First-principles data

CaCo2P2 (I4/mmm) by r²SCAN => volume 14.1 Å³/atom
trigonal CsNiInCl₆ (P312) by r²SCAN+U+rVV10 => volume 30.5 Å³/atom
tetragonal MgCd₂Sn₂Te₅ (I-4m2) by PET-MAD-S 1.6 (machine-learned potential) => volume 38.7 Å³/atom
tetragonal Pd₅Pt₄Ge₄ (I4/m) by r²SCAN => volume 15.3 Å³/atom
orthorhombic MgMn₄Ge₃ (Cmmm) by r²SCAN => volume 16.6 Å³/atom
cubic ScSi₂ (Fm-3m) by PBEsol => volume 19.4 Å³/atom; vs lab value: ScSi2 (P6/mmm): volume = 15.02 Å³/atom (diffraction)
monoclinic Cs₃TlTh₂Te₆ (C2/m) by r²SCAN+rVV10 => volume 42.9 Å³/atom
orthorhombic MgTaPt₂ (Pmm2) by r²SCAN => volume 16.1 Å³/atom
trigonal Sn₂PtS₃Se₃ (P3m1), uniaxial strain ∥ [0001]: -1.2% by r²SCAN+D3(BJ) => volume 22.8 Å³/atom
cubic Pt₇Ni (Fm-3m) by PET-OMat-S (machine-learned potential) => volume 15.1 Å³/atom
orthorhombic Mg₃STe₂ (Imm2) by PET-OMat-S+D3(BJ) (machine-learned potential) => volume 28.9 Å³/atom
monoclinic In₃GaPAs₃ (Cm) by PBEsol => volume 26.1 Å³/atom
Pb2SnS3 (Immm) by MACE-MPA-0 (machine-learned potential) => volume 26.5 Å³/atom
cubic Cs₂LiInF₆ (Fm-3m) by r²SCAN => volume 16.4 Å³/atom
NbCo4Ru (F-43m) by r²SCAN => volume 12.3 Å³/atom
rhombohedral Cs₄BeP₂ (R-3m) by LDA => volume 36.5 Å³/atom